DFT results

1. C5H11Cl3GaN (#2): r2SCAN+rVV10 nearest neighbours (N–H) 1.03 Å, nearest neighbours (H–C) 1.09 Å, nearest neighbours (N–Ga) 1.98 Å, nearest neighbours (Ga–Cl) 2.16 Å
2. ScIn2GaO6 (#146): GW (G₀W₀@PBE) computed band gap 3.76 eV
3. kuksite (Pb3Zn3(TeO6)(PO4)2), holes: r2SCAN with spin–orbit coupling (remark: The holes are so heavy that they may hop rather than move in bands, which the calculation assumes) Seebeck coefficient at 900 K (doping 1e+18 per cm³) 838 μV/K, Seebeck coefficient at 900 K (doping 1e+19 per cm³) 640 μV/K, Seebeck coefficient at 900 K (doping 1e+20 per cm³) 441 μV/K, Seebeck coefficient at 900 K (doping 1e+21 per cm³) 244 μV/K
4. ZrRhP (F-43m): r2SCAN hole mass (harmonic mean over directions) 0.353 m_e
5. LaMg6In2 (#123): r2SCAN mean interband ε2 from 800 to 2500 nm 50
6. Sc2O2Te (I4/mmm): HSE06 with spin–orbit coupling undoped conductivity over relaxation time (300 K) 0.00030 ×10¹⁸ per Ω m s, undoped conductivity over relaxation time (600 K) 0.13 ×10¹⁸ per Ω m s, undoped conductivity over relaxation time (900 K) 1.1 ×10¹⁸ per Ω m s
7. IrCo3Ni (#44), -1% biaxial strain in the (010) plane: PBEsol density of states within about 0.4 eV of the Fermi level 1.319 states/eV per atom, largest spin moment on one atom 1.608 μB, energy relative to the unstrained cell 2.805 meV/atom, mean in-plane stress, positive in tension -3.978 GPa
8. Fe5Co2Rh (I4/mmm): PBEsol density 8.951 g/cm³, mean distance to the nearest neighbour 2.470 Å, lattice constant a 5.704 Å, lattice constant c 5.701 Å, mean distance from Rh to its 8 nearest neighbours 2.470 Å, mean distance from Co to its 8 nearest neighbours 2.470 Å
9. Sr2Ag3GaSn4 (#115): r2SCAN states at Fermi level with spin-orbit coupling 0.26 per eV per atom
10. MgB2C (#38): r2SCAN energy of formation -0.07 eV/atom
11. Cd2Hg3Zn3Se8 (#156): Stillinger-Weber (force field) lowest optical phonon at the zone centre (negative if imaginary) 19.77 cm⁻¹
12. W2Fe6SiGe3 (#107): MACE-MPA-0 (machine-learned potential) elastic constant C44 107.3 GPa, Poisson's ratio (Hill average) 0.326, longitudinal speed of sound in a polycrystal 5.478 km/s, transverse speed of sound in a polycrystal 2.781 km/s, elastic Debye temperature 407.7 K
13. fcc Os: r2SCAN shear modulus 254 GPa, Young's modulus 634 GPa; vs lab value: Os (P63/mmc): shear modulus 275.2 GPa (single crystal, Hill average of measured single-crystal constants), Young's modulus 675.2 GPa (single crystal, Hill average of measured single-crystal constants)
14. ZnIn2O4 (#62): r2SCAN energy above hull 73 meV/atom, cohesive energy 4.24 eV/atom, density 6.62 g/cm³
15. BaSr2Y6O12 (#174): r2SCAN volume 15.0 Å³/atom
16. RbCrSe2 (#160), at 300 K: r2SCAN cubic forces at classical thermal displacements percent of harmonic 17, four phonon percent of heat carrying phonons scattering 9, tunnelling percent of conductivity 1